Benchmark for rock-salt CrN (Fm-3m)

### Volume
| source | value | notes |
|---|---|---|
| DFT-PBE | 8.75 Å³/atom | calculated |
| DFT-PBEsol | 8.36 Å³/atom | calculated |
| optB86b-vdW | 8.59 Å³/atom | calculated |
| optB88-vdW | 8.75 Å³/atom | calculated |
| PBE0 | 8.88 Å³/atom | calculated |
| r2SCAN-L | 8.89 Å³/atom | calculated |
| DFT-r2SCAN | 8.88 Å³/atom | calculated |
| DFT (LDA) | 8.12 Å³/atom | calculated |
| DFT-HSE06 | 8.88 Å³/atom | calculated |
| SCAN | 8.86 Å³/atom | calculated |
| PET-OMat (a learned potential that was trained on PBE), at its own relaxed structure and not DFT's | 8.8 Å³/atom | calculated |
| rVV10 | 8.98 Å³/atom | calculated |
| PBE+D3 | 8.54 Å³/atom | calculated |
| r2SCANh | 8.91 Å³/atom | calculated |
| lab | 8.92 Å³/atom | diffraction |

### Heat capacity at 300 K
| source | value | notes |
|---|---|---|
| DFT-r2SCAN | 36.4 J/(K mol CrN) | calculated |
| lab | 52.4 J/(mol K) | heat capacity |
| lab | 46.8 J/(mol K) | heat capacity, cubic |
| lab | 47 J/(mol K) | heat capacity, 294 K, approximate value |
| lab | 12.59 cal/(mol K) | heat capacity |

### Formation energy
| source | value | notes |
|---|---|---|
| PBE0 | -0.802 eV/atom | calculated |
| DFT-r2SCAN | -0.862 eV/atom | calculated |
| BEEF-vdW, with its ensemble's spread | -0.455 eV/atom | calculated |
| DFT-PBE | -0.479 eV/atom | calculated |
| DFT-HSE06 | -0.801 eV/atom | calculated |
| DFT-PBEsol | -0.605 eV/atom | calculated |
| PBE+U | -0.418 eV/atom | calculated |
| DFT (LDA) | -0.681 eV/atom | calculated |
| optB86b-vdW | -0.657 eV/atom | calculated |
| r2SCAN+U | -0.639 eV/atom | calculated |
| optB88-vdW | -0.677 eV/atom | calculated |
| RPA, on the r2SCAN structure | -0.63 eV/atom | calculated |
| SCAN | -0.931 eV/atom | calculated |
| r2SCAN+rVV10 | -0.932 eV/atom | calculated |
| lab | -117.2 kJ/mol, or -0.6073 eV/atom | formation enthalpy, 298 K |

### Lattice constant a
| source | value | notes |
|---|---|---|
| HSEsol | 4.106 Å | calculated |
| r2SCAN-L | 4.143 Å | calculated |
| r2SCAN+D4 | 4.129 Å | calculated |
| LAK | 4.19 Å | calculated |
| DFT (LDA) | 4.02 Å | calculated |
| r2SCANh | 4.146 Å | calculated |
| B3LYP | 4.183 Å | calculated |
| DFT-HSE06 | 4.141 Å | calculated |
| r2SCAN+rVV10 | 4.132 Å | calculated |
| PBE+U | 4.203 Å | calculated |
| r2SCAN+D3 | 4.127 Å | calculated |
| r2SCAN0 | 4.146 Å | calculated |
| DFT-r2SCAN | 4.143 Å | calculated |
| PBE0 | 4.141 Å | calculated |
| lab | 4.14 Å | cubic B1 rocksalt, paramagnetic, 300 K |
| lab | 4.15 Å | fcc |
| lab | 4.148 Å | NaCl type |
| lab | 4.151 Å | powder, 295 K, X-ray diffraction |

### Bulk modulus
| source | value | notes |
|---|---|---|
| BEEF-vdW | 232 GPa | calculated |
| DFT-r2SCAN | 268 GPa | calculated |
| PBE+U | 240 GPa | calculated |
| DFT-PBE | 251 GPa | calculated |
| optB86b-vdW | 263 GPa | calculated |
| r2SCAN0 | 288 GPa | calculated |
| r2SCAN+D4 | 273 GPa | calculated |
| PBE0 | 278 GPa | calculated |
| DFT-PBEsol | 278 GPa | calculated |
| HSEsol | 292 GPa | calculated |
| SCAN | 282 GPa | calculated |
| DFT-HSE06 | 277 GPa | calculated |
| OFR2 | 270 GPa | calculated |
| vdW-DF3-opt2 | 266 GPa | calculated |
| lab | 257 GPa | powder, 300 K, synchrotron X-ray diffraction in a large-volume press |

### Density
| source | value | notes |
|---|---|---|
| r2SCAN+U | 6.06 g/cm³ | calculated |
| DFT-HSE06 | 6.17 g/cm³ | calculated |
| r2SCAN+rVV10 | 6.21 g/cm³ | calculated |
| DFT-r2SCAN | 6.17 g/cm³ | calculated |
| lab | 6.12 g/cm³ | fcc |